PrRuC2 (space group Amm2) by PET-OMat, quasi-harmonic to first order, at constant pressure (on a structure that the potential relaxed and DFT didn't) -> heat capacity at constant pressure at 300 K by a learned potential 80.0 J/(mol K)
BaZn2P2 (space group No. 62), temperature: 300 by self-consistent phonons (a learned potential corrected by PBEsol, on DFT's structure as the potential relaxed it when warm) -> vibrational entropy at room temperature (SCPH, PBEsol-corrected ML potential) 167.0 J/(mol K), onset temperature of dynamic stability by SCPH using a PBEsol-corrected machine-learning potential 0.0 K
CsCuZn2Se3 (space group Ama2), element: Cs by a learned potential, harmonic, on a structure that the potential relaxed and DFT didn't -> upper edge divided by lower edge of the lowest-frequency gap in the phonon spectrum computed with a machine-learning force field (1 without a gap) 1, vibrational zero-point energy calculated with a machine learning force field 23.9 meV atom⁻¹, MLIP vibrational entropy S_vib at 298 K 289.8 J/(mol K), average vibrational frequency of Cs from a machine-learning potential 52 1/cm, MLIP-predicted per-axis RMS thermal displacement of Cs atoms at 298 K 0.154 Å
CaRh6P4 (space group No. 187) by a learned potential, harmonic, on a structure that the potential relaxed and DFT didn't -> upper edge divided by lower edge of the lowest-frequency gap in the phonon spectrum computed with a machine-learning force field (1 without a gap) 1.1, vibrational zero-point energy calculated with a machine learning force field 41.3 meV atom⁻¹, MLIP vibrational entropy S_vib at 298 K 300 J/(mol K)
Y2Ni2Sn (space group No. 127) by r2SCAN, harmonic -> r2SCAN first phonon gap ω_top/ω_bottom (no gap = 1) 1.07, E_ZPE (r2SCAN) 23.0 meV atom⁻¹, r²SCAN-calculated S_vib at 298 K 198.0 J/(mol K)
iron pyrite (FeS2) by PBEsol -> lowest zone-center optical phonon frequency (negative if imaginary) 222.0 1/cm, α_V/3 (300 K) 7.216 ppm/K, Grüneisen γ(300 K) 1.499, heat capacity C_p at room temperature 60.78 J/(mol K), entropy at 298.15 K 49.77 J/(mol K); vs lab value: linear thermal expansion coefficient 9.13 10⁻⁶/K (pyrite, 313 K), Grüneisen parameter 1.47 (derived from expansion, compressibility and heat capacity), heat capacity 61.2 J/(mol K) (pyrite, 301 K), standard entropy 52.93 J/(mol K) (pyrite, 298.15 K)
K2CuP (space group No. 63) by PBEsol, quasi-harmonic to first order, at constant pressure, with the electrons' part, if any -> isobaric heat capacity C_p at room temperature (PBEsol) 98.4 J/(mol K)
B2 NiAl (space group Pm-3m) by PET-OMAD-S (machine-learned potential) -> α_V/3 (300 K) 14.29 ppm/K, Grüneisen γ(300 K) 2.108, heat capacity C_p at room temperature 45.96 J/(mol K), entropy at 298.15 K 52.84 J/(mol K); vs lab value: linear thermal expansion coefficient 15.1 10⁻⁶/K (B2 (CsCl type)), heat capacity 45.9 J/(mol K) (300 K), standard entropy 54.1 J/(mol K) (cubic, 298 K)